{"compound": "Rb2Na3Mg2Sb6", "space_group": "P4mm", "method": "r2SCAN", "lowest of the three principal plasma energies [eV]": 0.06, "flat-surface solar absorptance [%]": 40, "−ε1/ε2 at 555 nm": 0.00, "optical reflectivity at a wavelength of 555 nm [%]": 64, "polarised reflectance contrast ΔR at 555 nm [points]": 61}
{"compound": "NaCl", "system": "ε_biax = +1.5% in the (001) plane", "method": "LDA", "remark": "without LO-TO splitting", "highest phonon wavenumber at q = 0 (without LO–TO splitting) [cm-1]": 205, "measured": "NaCl (Fm-3m): highest zone-centre phonon = 164 cm⁻¹ (film, far-infrared transmission)"}
{"compound": "AlBPSb", "space_group": "P3m1", "method": "PBEsol", "K0 [GPa]": 91}
{"compound": "TiAl3-type TaGa3", "system": "ε_biax = -1.2% in the (001) plane", "method": "PBEsol", "ε⊥ (normal to the (001) plane) [%]": 0.578}
{"compound": "orthorhombic SiSe2", "space_group": "Ibam", "method": "r²SCAN+D3(BJ)", "lowest optical phonon frequency at Γ (imaginary shown as negative) [cm-1]": 51.66}
{"compound": "Na6BeO4", "space_group": "P63mc", "method": "HSE06", "computed min. direct gap [eV]": 3.65}
{"compound": "K3Nb2Cl15", "space_group": "C2", "method": "r²SCAN+rVV10", "average volume per atom [Å^3/atom]": 28.4}
{"compound": "Rb2MnClF4", "space_group": "P4/mmm", "method": "HSE06", "computed min. direct gap [eV]": 4.02, "ρ [g/cm^3]": 2.74}
{"compound": "Y2Ir2Cd", "space_group": "Immm", "system": "(101) surface plane", "method": "r2SCAN", "surface energy [J/m²]": 1.38}
{"compound": "Li25Lu6Ir5", "space_group": "P4/mmm", "system": "wavelength: 633, thickness: 10", "method": "r2SCAN", "b* value": 17, "CIELAB chroma C*ab": 17, "flat-surface solar absorptance [%]": 26, "luminous transmittance in daylight (10 nm film) [%]": 60, "photon-energy span of the hyperbolic band [eV]": 0.00, "polarised reflectance contrast ΔR at 633 nm [points]": 3}
{"compound": "MgBi2TiS6", "space_group": "R3", "method": "AM05", "conduction-band effective mass [m₀]": 1.07}
{"compound": "NbW2S6", "space_group": "Cm", "system": "atomically thin sheet, layer count 1", "method": "rVV10", "cleavage energy Ecl [J/m²]": 0.49}
{"compound": "CaPd3Si2", "space_group": "P6/mmm", "method": "PBEsol", "magnetization M [μB per atom]": 0.00}
{"compound": "Mg2ScAlO5", "space_group": "P63mc", "method": "PBE", "ρ [g/cm^3]": 3.28, "decomposition energy (negative if stable) [meV atom⁻¹]": 53, "cohesive energy (E_coh) [eV atom⁻¹]": 5.88}
{"compound": "Hf6CoTe2", "space_group": "P-62m", "system": "wavelength: 633, thickness: 10", "method": "r²SCAN+rVV10", "CIELAB chroma C*ab": 2, "flat-surface solar absorptance [%]": 44, "luminous transmittance in daylight (10 nm film) [%]": 24, "photon-energy span of the hyperbolic band [eV]": 0.08, "polarised reflectance contrast ΔR at 633 nm [points]": 3}
{"compound": "ScYN2", "space_group": "P4/mmm", "method": "r²SCAN0", "computed smallest valence-to-conduction band gap at the same k-point [eV]": 1.940}